At the PET-OMat-S+D3(BJ) (machine-learned potential) level, lead tetrafluoride (space group I4/mmm, #139) shows a volume of 15.4 Å3/atom. Experimentally, it has a volume of 14.48 Å³/atom (diffraction).